First-principles data

Within r2SCAN with the coupling to phonons, Al12 Cu1 Tb4 in Im-3m is found to have a linear specific heat coefficient at the r2SCAN level of 14.06 mJ/(mol K²).
Within r²SCAN, As1 P4 Y1 in P21/m (for T = 300 K) is found to have a third- to second-order force ratio F3/F2 in percent at classical thermal displacements of 16, a percentage contribution of four-phonon processes to the scattering of heat-carrying phonons of 4 and a tunnelling contribution as a percentage of thermal conductivity of 1.
Within r²SCAN, Sr2Pd3CuGe4 in P-4m2 is found to have a partial DOS of Sr 4d states at EF per eV and Sr atom of 0.41, a partial DOS of Pd 4d states at EF per eV and Pd atom of 0.26, a partial DOS of Cu 3d states at EF per eV and Cu atom of 0.16, a partial DOS of Ge 4s states at EF per eV and Ge atom of 0.050 and a partial DOS of Ge 4p states at EF per eV and Ge atom of 0.52.
O6 Sr3 Y2 in I4/mmm (fixed Sr3Sc2O6 cell) was studied in HSE06, where its calculated electronic band gap equals 4.43 eV.
a Mg3NF3(100)/Ba2ZrO4(001) heterostructure was studied in r2SCAN+rVV10 with HSE06 band edges, where its ΔEv (film relative to the substrate) equals 0.04 eV and its ΔEc (film relative to the substrate) equals 0.92 eV.
Within r2SCAN+rVV10, Br4 Fr2 Np1 O2 in P21/c is found to have a formation energy from the elements of -2.16 eV/atom.
Within r2SCAN+rVV10, amorphous Sb59Si8Te28Se5 (remark: a learned potential made the glass) is found to have a harmonic lattice specific heat CV at 500 K of 0.216 kJ/(kg K) and a harmonic lattice specific heat CV at 600 K of 0.217 kJ/(kg K).
Cs1 K1 O3 Se1 in P-3m1 was studied in r²SCAN, where its electric field gradient (EFG) Vzz at oxygen nuclei equals 13.5 ×10²¹ V/m², its quadrupole asymmetry parameter for oxygen equals 0.05, its absolute value of eQV_zz/h at the oxygen nucleus equals 8.38 MHz and its highest-frequency O NQR line equals 2.51 MHz.
Within HSE06, Ca1 Cd1 O6 Te1 Zn1 in R3 is found to have a volume of 12.5 A^3/atom.
Within r2SCAN+rVV10 and r2SCAN, Ba1 In2 Te4 in I422 is found to have an electron polaron coupling constant α of 0.677, a polaron binding energy E_pol (electron) of 12 meV, a conduction-band polaron mass of 0.28 m_0, a Fröhlich polaron coupling constant for holes of 1.02, a polaron binding energy Ep (holes) of 17 meV and a polaronic hole mass of 0.46 m_0.
Er(OH)2Cl in P21/m (at 300 K) was studied in r2SCAN+rVV10, where its third- to second-order force ratio F3/F2 in percent at classical thermal displacements equals 17.
Within HSE06+D3, Hf2SnSSe5 in P3m1 is found to have a calculated direct gap Eg,dir of 1.824 eV and a harmonic mean of the directional hole effective masses of 0.291 m_0.
Au1 Cu5 Pd4 in P4/mmm was studied in r²SCAN, where its volume equals 13.5 A^3/atom.
Sn-119 Moessbauer spectrometry of Pd7 Sn2 Zr1 in I4/mmm was studied in r²SCAN, where its tin isomer shift referenced to SnO2 or CaSnO3 equals 1.75 mm/s, its Sn quadrupole splitting equals 0.64 mm/s, its electric field gradient (EFG) Vzz at tin nuclei equals -7.66 ×10²¹ V/m² and its quadrupole asymmetry parameter for tin equals 0.00.
La2 Mg1 in I4/mmm was studied in r²SCAN, where its interband ε2 at 0.5 eV equals 63, its interband ε2 at 0.75 eV equals 49, its interband ε2 at 1 eV equals 39, its interband ε2 at 1.25 eV equals 28, its interband ε2 at 1.5 eV equals 27 and its interband ε2 at 2 eV equals 22.
B2 Ca2 O7 Si1 in P-421m (for T = 600 K) was studied in r²SCAN, where its κ_lat equals 5.1 W m⁻¹ K⁻¹, its lattice thermal conductivity κ_pure of isotopically pure material equals 5.2 W m⁻¹ K⁻¹, its lattice thermal conductivity at a crystallite size of 100 nm equals 4.2 W m⁻¹ K⁻¹, its phonon thermal diffusivity equals 1.5 mm²/s, its constant-volume heat capacity equals 3.50 MJ/(m³ K) and its heat-capacity-weighted anharmonic phonon linewidth as a percentage of frequency equals 3.7.
Mn1 P2 Rb1 Se7 in P1 was studied in r2SCAN+rVV10, where its electron occupation of the 4p subshell per rubidium atom equals 6.0, its occupied Rb 4p band center relative to the Fermi level equals -11.07 eV, its electron occupation of the 3d subshell per manganese atom equals 5.3, its occupied Mn 3d band center relative to the Fermi level equals -3.36 eV, its electron occupation of the 3p subshell per phosphorus atom equals 3.0 and its electron occupation of the 4p subshell per selenium atom equals 4.5.
Bi1 Br1 O2 Sn1 in I4mm was studied in HSE06+D3, where its total magnetic moment per atom equals 0.00 μB per atom.
O2 Sn1 Zn1 in Pmmn was studied in PBEsol, where its formation energy from the elements equals -1.12 eV/atom.
L12 YPt3 in Pm-3m was studied in revPBE, where its volume equals 17.8 A^3/atom. Experimentally, YPt3 (Pm-3m) has a volume of 16.93 Å³/atom (diffraction).
Sn on Mg's site in Ag2MgSnS4 in I-4 was studied in HSE06 (remark: further charges may be stable), where its (+/2+) double donor level above the valence band equals 0.98 eV, its (+/2+) double donor level below the conduction band equals 0.95 eV, its (0/+) donor level above the valence band equals 1.14 eV and its (0/+) donor level below the conduction band equals 0.79 eV.
Within an estimate of Ce³⁺'s light (PBEsol ΔSCF and a learned potential's force constants, scaled to measurement), Hf1 La2 Mg1 O6 in R-3 is found to have an estimated Ce³⁺ 5d–4f photoluminescence (PL) energy of 3.38 eV.
2H-VSe2 was studied in r2SCAN+rVV10, where its interlayer sliding barrier equals 1.48 meV Å⁻² and its energy barrier for interlayer sliding at the more resistant gap if two exist equals 1.48 meV Å⁻².
Co1 Ga1 Mn1 O4 in P4122 was studied in r2SCAN+U, where its in-plane electron effective mass m*ab equals 0.94 m_0 and its electron effective mass along c equals 5.1 m_0.